Calculated properties

We ran r2SCAN on BaMg2Pt3 in #191 and found that its average volume per atom is 20.1 A^3/atom.

When boron nitride (BN) in #165 is calculated with r2SCAN+D4, the average volume per atom is 9.1 A^3/atom. Experiment gives BN (F-43m) a volume of 5.91 Å³/atom (diffraction).

When TbScGe in #139 is calculated with r2SCAN, the average volume per atom is 23.3 A^3/atom.

We ran PBEsol on BiGaTeO6 in #149 and found that its average volume per atom is 12.9 A^3/atom.

When RuRh3 in #47 is calculated with PBEsol, the average volume per atom is 13.5 A^3/atom.

We ran r2SCAN on LaMg9Ga3 in #12 and found that its average volume per atom is 21.6 A^3/atom.

When La2Y2BiSb in Imma is calculated with PBEsol, the average volume per atom is 30.7 A^3/atom.

We ran r2SCAN on Ta6NbFe5 in #71 and found that its average volume per atom is 14.9 A^3/atom.

When ordered CdSe0.8S0.2 in #156 is calculated with r2SCAN+rVV10, the average volume per atom is 27.7 A^3/atom.

When Mn6Fe6Co2Ni in #8 is calculated with MEAM (force field), the average volume per atom is 11.9 A^3/atom.

We ran PET-MAD-S 1.6 (machine-learned potential) on HfTaCN in #51 and found that its average volume per atom is 11.4 A^3/atom.

We ran r2SCAN on silver gallium sulfide (AgGaS2) in #156 and found that its average volume per atom is 18.9 A^3/atom. When AgGaS2 (I-42d) is measured, the volume is 21.15 Å³/atom (diffraction).

We ran r2SCAN+D3(BJ) on C12H12Cl4AuN2 in #2 (under 1.5 GPa) and found that its average volume per atom is 10.7 A^3/atom.

When Au7Cu in #225 is calculated with rev-vdW-DF2, the average volume per atom is 16.9 A^3/atom.

We ran PBEsol on CsRb2RhO4 in #119 (uniaxial strain ε = -1% along [001]) and found that its average volume per atom is 20.0 A^3/atom.

We ran SCAN on orthopyroxene manganese metagermanate and found that its average volume per atom is 12.2 A^3/atom. In experiments on it, the volume is 12.20 Å³/atom (diffraction).

We ran SevenNet-0 (machine-learned potential) on Ta4VWMn2 in #123 ((1+1) SL) and found that its average volume per atom is 15.3 A^3/atom.

We ran r2SCAN+rVV10 on AgZnInSe3 in Cm and found that its average volume per atom is 25.8 A^3/atom.

When BaSrAuGeSi2 in #69 is calculated with r2SCAN, the average volume per atom is 25.5 A^3/atom.

When Li2CoSnS4 in I-42m is calculated with r2SCAN+rVV10, the average volume per atom is 20.6 A^3/atom. When Li2CoSnS4 (Pc) is measured, the volume is 21.15 Å³/atom (296 K, diffraction).

When Cd7BeS7Se in #160 is calculated with r2SCAN, the average volume per atom is 24.4 A^3/atom.

When SrCaPd2Ag2 in #44 is calculated with GAM, the average volume per atom is 23.5 A^3/atom.

We ran PET-OMat-S+D3(BJ) (machine-learned potential) on ordered Bi2S1.5Te1.5 in #8 (-1.5% biaxial strain parallel to (0001)) and found that its average volume per atom is 29.0 A^3/atom.

When Mg8Te7O in #156 is calculated with PET-MAD-S 1.6 (machine-learned potential), the average volume per atom is 29.7 A^3/atom.